Simulation summary

DFT (r2SCAN) run on Co4Ir5 [Immm] finished: field gradient Vzz (Co) = -2.42 ×10²¹ V/m², quadrupole coupling size (Co) = 24.6 MHz, highest NQR line (Co) = 5.23 MHz
r²SCAN with HSE06 band edges run on Al2Si2O7 [C2/c], Si on Al's site finished: zero phonon line (hole capture at charge 0) = 6.25 eV, relaxation energy (hole capture at charge 0) = 2.46 eV, mean phonon energy (hole capture at charge 0) = 75 meV, lower bound on the Huang Rhys factor (hole capture at charge 0) = 32.8, classical barrier to nonradiative capture (hole capture at charge 0) = 1.46 eV, emission peak if radiative (hole capture at charge 0) = 3.79 eV
SCAN+rVV10 run on Ag2AlInSe4 [P21], 2 + 2 superlattice (remark: doubtful: it includes the strain energy of another functional's geometry) finished: formation energy = -0.48 eV/atom
hybrid DFT (HSE06) run on Ag2CuAsO4 [P1], Ag vacancy, site 1a at 0.17 0.75 0.53 (remark: further charges may be stable) finished: transition level above valence band (0/-1) = 0.73 eV, transition level below conduction band (0/-1) = 0.36 eV
DFT (r2SCAN) run on monoclinic InAl3Ga3P4Sb3 [Cm], +3% biaxial strain in the (001) plane (remark: without LO-TO splitting) finished: highest zone-center phonon = 397 cm-1
DFT (LDA) run on rutile GeO2 [P42/mnm] (remark: doubtful: it includes the strain energy of another functional's geometry) finished: formation energy = -2.04 eV/atom [observed: formation enthalpy = -580.1 kJ/mol, or -2.004 eV/atom (298.15 K)]
DFT (r2SCAN) run on Nd3TaO7 [C2221] (remark: 4f levels left out) finished: energy above hull = 0.0 meV/atom, density = 7.45 g/cm³, formation energy with spin-orbit coupling = -3.571 eV/atom
DFT (r2SCAN) run on tetragonal TaRh8 [I4/mmm] (remark: metallic, and in good metals electrons carry most of the heat) finished: bulk over shear modulus = 1.84, longitudinal sound speed = 6.02 km/s, transverse sound speed = 3.38 km/s, mean sound speed = 3.76 km/s, Debye temperature = 464 K, minimum lattice thermal conductivity = 1.2 W/(m K)
PET-OMat-S (machine-learned potential) run on monoclinic Zr4Ti4CuAg3 [Cm] finished: volume = 19.0 Å³/atom
TPSS run on tetragonal Ru2Co3PtAl6 [P4/mmm] (remark: doubtful: it includes the strain energy of another functional's geometry) finished: formation energy = -0.68 eV/atom
HSE06+SOC run on AlSb0.5625P0.4375/InP heterojunction on a (110) InP substrate finished: electron barrier from the first layer into the second = -0.456 eV, hole barrier from the first layer into the second = 0.420 eV, calculated first layer's gap = 1.420 eV, calculated second layer's gap = 1.384 eV
DFT (r2SCAN) run on Sc6Zn2CN [Fm-3m] finished: states at the Fermi level per eV per atom of its element (Sc 3d) = 1.06, states at the Fermi level per eV per atom of its element (Zn 3d) = 0.012, states at the Fermi level per eV per atom of its element (C 2p) = 0.030, states at the Fermi level per eV per atom of its element (N 2p) = 0.016
DFT (r2SCAN) run on monoclinic Sc2RhGeSi [C2/m] finished: states at the Fermi level per eV per atom of its element (Sc 3d) = 0.70, states at the Fermi level per eV per atom of its element (Rh 4d) = 0.43, states at the Fermi level per eV per atom of its element (Ge 4s) = 0.011, states at the Fermi level per eV per atom of its element (Ge 4p) = 0.14, states at the Fermi level per eV per atom of its element (Si 3p) = 0.25
DFT (r2SCAN) run on triclinic PbBe2(BO3)2 [P-1] finished: electron effective mass = 1.10 m_e
r²SCAN+rVV10 run on I-42d ZnSnAs2(101) on I-42d AgInSe2(101), fit 2 finished: work of separation = 0.64 J/m², shortest distance across = 2.48 Å
DFT (r2SCAN) run on orthorhombic Mg5NbIr6 [Immm] finished: mean interband ε2 from 800 to 2500 nm = 32
r²SCAN+rVV10 run on glassy Al0.5Si0.5O1.597N0.102 (remark: a learned potential made the glass; this method failed its lab check; its conductivities tend to be low) finished: Allen-Feldman thermal conductivity (600 K) = 1.31 W/(m K)
HSE06+SOC run on trigonal tungsten sulfoselenide [P-3m1], p-type conduction finished: Seebeck coefficient at 900 K (doping 1e+18 per cm³) = 593 μV/K, Seebeck coefficient at 900 K (doping 1e+19 per cm³) = 398 μV/K, Seebeck coefficient at 900 K (doping 1e+20 per cm³) = 210 μV/K, Seebeck coefficient at 900 K (doping 1e+21 per cm³) = 88 μV/K
DFT (r2SCAN) run on monoclinic Sr3Pt2Si4 [C2/m] finished: interband ε2 (0.5 eV) = 29, interband ε2 (0.75 eV) = 31, interband ε2 (1 eV) = 14, interband ε2 (1.25 eV) = 12, interband ε2 (1.5 eV) = 10, interband ε2 (2 eV) = 12
DFT (PBEsol) run on orthorhombic LaCo4Ru [Cmmm], (110) face finished: surface energy = 1.97 J/m2
DFT (r2SCAN) run on cubic SrIrP [P2_13] finished: vibrational free energy (50 K) = 34 meV/atom, vibrational free energy (100 K) = 30 meV/atom, vibrational free energy (200 K) = 10 meV/atom, vibrational free energy (298 K) = -20 meV/atom, vibrational free energy (600 K) = -154 meV/atom, vibrational free energy (1000 K) = -391 meV/atom
r²SCAN+rVV10 run on rhombohedral zinc sulfide [R3m] finished: volume = 19.3 Å³/atom [observed: volume = 19.78 Å³/atom (48-layer polytype, diffraction)]
DFT (r2SCAN) run on VIr3 [Pmmn] finished: plasma frequency = 4.23 eV, rms Fermi velocity = 4.04 ×10⁵ m/s, resistivity times mean free path = 12.0 ×10⁻¹⁶ Ω m², lowest plasma frequency = 3.78 eV, highest plasma frequency = 4.89 eV, resistivity times mean free path along best axis = 8.92 ×10⁻¹⁶ Ω m²
DFT (r2SCAN) run on orthorhombic Sr2GdO4 [Pbam], Mössbauer hyperfine parameters of 155Gd finished: isomer shift against a source in SmPd3 (Gd) = 0.25 mm/s, quadrupole coupling (Gd) = 6.86 mm/s, field gradient Vzz (Gd) = 15.6 ×10²¹ V/m², field gradient's asymmetry (Gd) = 0.78
DFT (r2SCAN) run on orthorhombic MgZr3N [Cmcm] (remark: metallic, and in good metals electrons carry most of the heat) finished: bulk over shear modulus = 1.60, longitudinal sound speed = 5.90 km/s, transverse sound speed = 3.45 km/s, mean sound speed = 3.82 km/s, Debye temperature = 429 K, minimum lattice thermal conductivity = 1.0 W/(m K)
DFT (r2SCAN) run on tetragonal HfMnAu4 [P4/mmm], at 4 GPa finished: lowest optical phonon at the zone centre (negative if imaginary) = 60.24 cm⁻¹
CHGNet 0.3.0 (machine-learned potential) run on HP-LaPdSn (remark: without LO-TO splitting) finished: highest zone-center phonon = 99 cm-1
r²SCAN+U run on monoclinic TlBi2FeO6 [P2_1/c] finished: formation energy = -1.27 eV/atom
DFT (r2SCAN) run on cubic CsK2IrH6 [Fm-3m] finished: distance to the next valence band = 0.00 eV
hybrid DFT (HSE06) run on rhombohedral BaRhPt2Ga4 [R-3m], Cu_{Rh}, 1 in 4 finished: density of states within about 0.4 eV of the Fermi level = 0.298 states/eV per atom
DFT (r2SCAN) run on tetragonal Sc4Ir5Al [P4/mmm] finished: elastic constant (C11) = 279 GPa, elastic constant (C12) = 157 GPa, elastic constant (C13) = 140 GPa, elastic constant (C33) = 297 GPa, elastic constant (C44) = 95.9 GPa, elastic constant (C66) = 101 GPa
r²SCAN with HSE06 band edges run on orthorhombic BaSi2O2N2 [Pbcn], N_{Si} finished: unpaired electrons (charge +1) = 0.00, unpaired electrons (charge -1) = 0.00, unpaired electrons (charge -2) = 1, unpaired electrons (charge -3) = 0.00